Task: estimate the HSE06 hybrid DFT result for BaAg2PbS4 (I222).
Answer: average volume per atom 26.3 A^3/atom

Task: estimate the DFT-LDA result for rock-salt CaO (Fm-3m) (at 16 GPa).
Answer: average volume per atom 11.8 A^3/atom
Experiment gives CaO (Fm-3m) at ambient pressure a volume of 13.92 Å³/atom (298 K, diffraction).

Task: estimate the r2SCAN meta-GGA result for CsRbHfF<sub>6</sub> (F-43m, No. 216).
Answer: formation enthalpy -3.66 eV atom⁻¹

Task: estimate the HSE06 hybrid DFT result for Tl<sub>3</sub>HgBr<sub>5</sub> (P4/mmm, No. 123).
Answer: computed band gap 2.28 eV

Q: What does r2SCAN meta-GGA give for Lu2InH (I-4m2)?
A: The total magnetic moment per atom is 0.05 μ_B/atom.

Q: What does DFT (PBEsol) give for WC-type MoC (uniaxial ε_[11-20] = +1.5%, ε<sub>⊥</sub> = 0)?
A: The resistivity ρ at 300 K is 8.1 micro-ohm cm.
As measured, unstrained MoC (hexagonal) has a resistivity of 50 μΩ cm.

Q: What does HSE06 with spin-orbit coupling give for SnPo (R-3m)?
A: The bandgap calculated using HSE06 with SOC is 0.00 eV, the E<sub>inv</sub> (HSE06, negative for inverted bands) is -0.98 eV and the HSE06 topological band gap is 0.00 eV.

Q: What does r2SCAN+rVV10 give for K4Ba7Te8 (C2/m)?
A: The formation enthalpy is -1.69 eV atom⁻¹.